Computed values

HSE06 hybrid DFT gives SiGe3N4O2 in P1 (+4.5% biaxial strain in the (001) plane, other dimensions held) a calculated electronic band gap of 4.08 eV.

DD-r2SCANH with spin-orbit coupling gives YSc₃O₆ in #11 a calculated electronic band gap of 5.12 eV.

HSE06 hybrid DFT gives Ca8Gd15AuO32 in Cm a calculated electronic band gap of 0.17 eV.

r2SCAN0 gives rutile GeO₂ a calculated electronic band gap of 5.43 eV. When GeO2 (P42/mnm) is measured, the band gap is 4.68 eV (rutile, 10 K, optical absorption).

HSE06 hybrid DFT gives SrAuAs in P63/mmc a calculated electronic band gap of 0.00 eV.

r2SCAN+D3(BJ) gives VSSe in #156 (in the HfSSe lattice) a calculated electronic band gap of 0.00 eV.

HSEsol predicts that NiO in Fm-3m (no spin) has a calculated electronic band gap of 0.00 eV. In experiments on NiO (NaCl type, Fm-3m), the band gap is 4.0 eV (approximate experimental value).

r2SCAN meta-GGA predicts that Ba₂Lu₂O₅ in #123 (P = 8 GPa) has a calculated electronic band gap of 2.23 eV.

r2SCAN meta-GGA predicts that Zr₂Te₃SeCl₄ in #8 ([100]–[010] shear strain: +1.5%) (remark: doubtful: two programs disagree under PBEsol) has a calculated electronic band gap of 0.93 eV.

HSE06 hybrid DFT gives Be₂GeSiP₄ in #82 a calculated electronic band gap of 1.57 eV.

r2SCAN meta-GGA predicts that Cr6PdPtN2 in Fm-3m (+2.25% shear strain between [001] and [110]) has a calculated electronic band gap of 0.00 eV.

HSE06 hybrid DFT gives Sr₂CrTaO₆ in #87 (remark: not the ground state) a calculated electronic band gap of 3.76 eV.